## NbCu₂Zn (space group P4/mmm)
r2SCAN results
average volume per atom: 13.6 Å³/atom

## Sr₃Ag₂Mg₂P₄ (space group P3̄m1)
SCAN0 results
average volume per atom: 23.1 Å³/atom

## CaY2TiO6 (space group R3)
r2SCAN results
average volume per atom: 13.2 Å³/atom

## Ba2Mn4Pb3Ge (space group Amm2)
MACE-MPA-0 (machine-learned potential) results
remark: not the ground state
average volume per atom: 26.4 Å³/atom

## LiCd2GaS4 (space group I-42m)
r2SCAN results
average volume per atom: 22.7 Å³/atom

## Y₇AsP₅ (space group Cmcm)
r2SCAN results
average volume per atom: 23.9 Å³/atom

## VFeCoSn (space group F4̄3m)
r2SCAN results
average volume per atom: 13.5 Å³/atom

## MgVGe (space group P4/nmm)
PET-MAD-S 1.6 (machine-learned potential) results
average volume per atom: 16.8 Å³/atom

## Ti3PdZn2 (space group P4mm)
r2SCAN results
average volume per atom: 15.4 Å³/atom

## RuIrTeO₆ (space group P2₁)
r²SCAN+rVV10 results
average volume per atom: 11.8 Å³/atom

## Si2GeSn (space group R3m), +0.8% biaxial strain in the (0001) plane
r²SCAN-L results
average volume per atom: 24.4 Å³/atom

## CdPbF₆ (space group R3̄)
SevenNet-l3i5 (machine-learned potential) results
average volume per atom: 12.8 Å³/atom

## PtN₂O₂ (space group R3̄m)
rVV10 results
remark: doubtful: it relaxed to a cell whose proportions differ from the given one's by over 8%
average volume per atom: 13.8 Å³/atom

## SrFeNiAs₂ (space group I4̄m2)
r2SCAN results
average volume per atom: 19.0 Å³/atom

## Mg₅Ag₂Ga₅ (space group C2/m)
r2SCAN results
average volume per atom: 18.9 Å³/atom

## Cd₄P₂I₃ (space group Pbca)
r²SCAN0 results
average volume per atom: 29.2 Å³/atom
experiment: volume = 28.83 Å³/atom (diffraction)

## ordered Ba₀.₅Sr₀.₅WO₄ (space group I4̄)
GAM results
average volume per atom: 16.5 Å³/atom

## chalcopyrite CuGaS₂
HSEsol results
average volume per atom: 18.3 Å³/atom
experiment: volume = 18.72 Å³/atom (diffraction)

## Ag₅Zn₄Sn (space group P4/mmm)
r2SCAN results
average volume per atom: 16.9 Å³/atom

## CaRhSi (space group P4/nmm)
optPBE-vdW results
average volume per atom: 19.8 Å³/atom

## Y3NbN4 (space group Cmmm)
r2SCAN results
average volume per atom: 13.3 Å³/atom

## Pb₃SnTe₄ (space group C2/m), (001) biaxial strain, ε = -0.5%
CHGNet 0.3.0 (machine-learned potential) results
average volume per atom: 34.7 Å³/atom

## Sc₂C₃N₆ (space group R3̄c), at a pressure of 2.5 GPa
PET-OMAD-S (machine-learned potential) results
average volume per atom: 12.9 Å³/atom

## Zr4C3O (space group Cmmm)
r2SCAN results
average volume per atom: 12.8 Å³/atom